Simulation summary

According to r²SCAN, ScRh5Zn4 [P4/mmm] has a shear modulus G of 78.2 GPa, an elastic modulus of 206 GPa, a Poisson's ratio ν of 0.31, a density ρ of 9.81 g/cc, a bulk modulus (K) of 183 GPa and a universal elastic anisotropy (AU) of 0.31. According to r²SCAN, B3 O9 Sc1 Sr3 [R3̄] has a shear modulus G of 48.4 GPa, an elastic modulus of 123 GPa, a Poisson's ratio ν of 0.27, a density ρ of 4.13 g/cc, a bulk modulus (K) of 86.9 GPa and a universal elastic anisotropy (AU) of 0.39. According to r²SCAN, ordered Hf₀.₃₇₅Zr₀.₆₂₅N [R3̄m] has a shear modulus G of 161 GPa, an elastic modulus of 403 GPa, a Poisson's ratio ν of 0.25, a density ρ of 9.63 g/cc, a bulk modulus (K) of 268 GPa and a universal elastic anisotropy (AU) of 0.42. At the r2SCAN+rVV10 level, Bi3 Pd1 [Pnma] shows a shear modulus G of 14 GPa and an elastic modulus of 39 GPa. According to r²SCAN, C2 N1 S2 Sc6 [C2/m] has a shear modulus G of 88.0 GPa, an elastic modulus of 212 GPa, a Poisson's ratio ν of 0.21, a density ρ of 3.57 g/cc, a bulk modulus (K) of 120 GPa and a universal elastic anisotropy (AU) of 0.08. According to r²SCAN, B11 P1 Si2 [Cm] has a shear modulus G of 172 GPa and an elastic modulus of 394 GPa. At the r2SCAN+rVV10 level, Ge1 Se2 Sr1 [P2₁/c] shows a shear modulus G of 15 GPa and an elastic modulus of 38 GPa. According to r²SCAN, Cl3 Li1 Pb1 [Pnma] has a shear modulus G of 15 GPa and an elastic modulus of 39 GPa. At the r2SCAN+rVV10 level, SnGeSeS [Pmc21] shows a shear modulus G of 22 GPa and an elastic modulus of 53 GPa. According to r2SCAN+U, spinel MnO₂ has a shear modulus G of 75.6 GPa, an elastic modulus of 185 GPa, a Poisson's ratio ν of 0.23, a density ρ of 4.40 g/cc, a bulk modulus (K) of 112 GPa and a universal elastic anisotropy (AU) of 0.36. As measured, MnO2 (phase not stated) has a bulk modulus of 340 GPa (polycrystal, adiabatic, Birch-Murnaghan fit, initial density 4.31 g/cm3, shock-wave Hugoniot). As measured, MnO2 (pyrolusite, P42/mnm) has a density of 5.06 g/cm³ (single crystal). According to r2SCAN+rVV10, hexagonal antiperovskite Ba3SbN [P63/mmc] has a shear modulus G of 16 GPa and an elastic modulus of 42 GPa. At the r²SCAN level, Ca1 Mg5 Sn6 [Immm] shows a shear modulus G of 13.9 GPa, an elastic modulus of 38.2 GPa, a Poisson's ratio ν of 0.37, a density ρ of 5.00 g/cc, a bulk modulus (K) of 48.6 GPa and a universal elastic anisotropy (AU) of 0.68. According to r²SCAN, Bi1 Cs1 Nb2 O7 [Pmc2₁] has a shear modulus G of 39.6 GPa, an elastic modulus of 98.1 GPa, a Poisson's ratio ν of 0.24, a density ρ of 6.19 g/cc, a bulk modulus (K) of 61.1 GPa and a universal elastic anisotropy (AU) of 0.76. According to r²SCAN, Co4 Pd3 [I4/mmm] has a shear modulus G of 83.0 GPa, an elastic modulus of 218 GPa, a Poisson's ratio ν of 0.31, a density ρ of 10.4 g/cc, a bulk modulus (K) of 192 GPa and a universal elastic anisotropy (AU) of 0.98. At the r2SCAN+rVV10 level, Cs2NaHoCl6 [Fm-3m] shows a shear modulus G of 14.6 GPa, an elastic modulus of 36.6 GPa, a Poisson's ratio ν of 0.26, a density ρ of 3.71 g/cc, a bulk modulus (K) of 25.0 GPa and a universal elastic anisotropy (AU) of 0.35. At the r²SCAN level, La3 P5 Ti1 [P6₃/mcm] shows a shear modulus G of 45 GPa and an elastic modulus of 113 GPa. According to r2SCAN+rVV10, Ba2Ca3Sb4 [P21/c] has a shear modulus G of 24.5 GPa, an elastic modulus of 60.0 GPa, a Poisson's ratio ν of 0.22, a density ρ of 4.82 g/cc, a bulk modulus (K) of 35.8 GPa and a universal elastic anisotropy (AU) of 0.21. At the r2SCAN+U level, Ni1 O6 V2 [C2/c] shows a shear modulus G of 36 GPa and an elastic modulus of 92 GPa. At the r²SCAN level, Ca1 Sc2 Zn9 [R3̄m] shows a shear modulus G of 51.8 GPa, an elastic modulus of 128 GPa, a Poisson's ratio ν of 0.24, a density ρ of 5.94 g/cc, a bulk modulus (K) of 82.3 GPa and a universal elastic anisotropy (AU) of 0.03. At the r²SCAN level, Fe1 Ir1 Pt6 [I4/mmm] shows a shear modulus G of 106 GPa, an elastic modulus of 282 GPa, a Poisson's ratio ν of 0.33, a density ρ of 19.9 g/cc, a bulk modulus (K) of 269 GPa and a universal elastic anisotropy (AU) of 0.31. According to r²SCAN, Nb1 O8 Rb3 [I4̄2m] has a shear modulus G of 15.7 GPa, an elastic modulus of 40.8 GPa, a Poisson's ratio ν of 0.30, a density ρ of 3.95 g/cc, a bulk modulus (K) of 33.0 GPa and a universal elastic anisotropy (AU) of 0.84. At the r2SCAN+rVV10 level, Bi1 Sb1 Se3 [Pnma] shows a shear modulus G of 10.5 GPa, an elastic modulus of 28.2 GPa, a Poisson's ratio ν of 0.34, a density ρ of 6.35 g/cc, a bulk modulus (K) of 27.4 GPa and a universal elastic anisotropy (AU) of 2.2. At the r2SCAN+U level, Ni15Ti4O24 [P-3m1] shows a shear modulus G of 81 GPa and an elastic modulus of 213 GPa. At the r2SCAN+rVV10 level, Ba5PI5 [C2/m] shows a shear modulus G of 11.4 GPa, an elastic modulus of 29.2 GPa, a Poisson's ratio ν of 0.28, a density ρ of 4.70 g/cc, a bulk modulus (K) of 22.3 GPa and a universal elastic anisotropy (AU) of 4.0. According to r²SCAN, CoIr2 [Cm] has a shear modulus G of 157 GPa, an elastic modulus of 403 GPa, a Poisson's ratio ν of 0.28, a density ρ of 18.4 g/cc, a bulk modulus (K) of 308 GPa and a universal elastic anisotropy (AU) of 0.14. At the r2SCAN+U level, FeTi3V2(PO4)6 [R3] shows a shear modulus G of 61.2 GPa, an elastic modulus of 159 GPa, a Poisson's ratio ν of 0.30, a density ρ of 3.29 g/cc, a bulk modulus (K) of 132 GPa and a universal elastic anisotropy (AU) of 0.07. At the r2SCAN+rVV10 level, Ge1 Se1 Te1 [P2₁/m] shows a shear modulus G of 20.1 GPa, an elastic modulus of 48.1 GPa, a Poisson's ratio ν of 0.19, a density ρ of 5.74 g/cc, a bulk modulus (K) of 23.2 GPa and a universal elastic anisotropy (AU) of 3.1. When Ge1 Se1 Te1 (α) is measured, the density is 5.6 g/cm³. According to r²SCAN, Ag2 Al9 Sr3 [Immm] has a shear modulus G of 47.3 GPa, an elastic modulus of 112 GPa, a Poisson's ratio ν of 0.19, a density ρ of 3.96 g/cc, a bulk modulus (K) of 59.5 GPa and a universal elastic anisotropy (AU) of 0.27. At the r2SCAN+rVV10 level, α-MgAgSb shows a shear modulus G of 21 GPa and an elastic modulus of 58 GPa. Measurements on MgAgSb (I-4c2) find a Young's modulus of 55 GPa (polycrystal, nanostructure, indentation). According to r²SCAN, CaFe₄Sb₁₂ skutterudite has a shear modulus G of 54.5 GPa, an elastic modulus of 131 GPa, a Poisson's ratio ν of 0.20, a density ρ of 7.36 g/cc, a bulk modulus (K) of 73.4 GPa and a universal elastic anisotropy (AU) of 0.35. Experimentally, CaFe4Sb12 (Im-3) has a bulk modulus of 87 GPa (filled skutterudite, 300 K, high-pressure synchrotron powder XRD). At the r²SCAN level, Al3 Ir4 Sc1 [P4/mmm] shows a shear modulus G of 109 GPa, an elastic modulus of 283 GPa, a Poisson's ratio ν of 0.29, a density ρ of 13.1 g/cc, a bulk modulus (K) of 229 GPa and a universal elastic anisotropy (AU) of 0.41. According to r2SCAN+U, As1 Mn1 O6 Sr1 [P312] has a shear modulus G of 43.8 GPa, an elastic modulus of 116 GPa, a Poisson's ratio ν of 0.33, a density ρ of 4.59 g/cc, a bulk modulus (K) of 108 GPa and a universal elastic anisotropy (AU) of 2.0.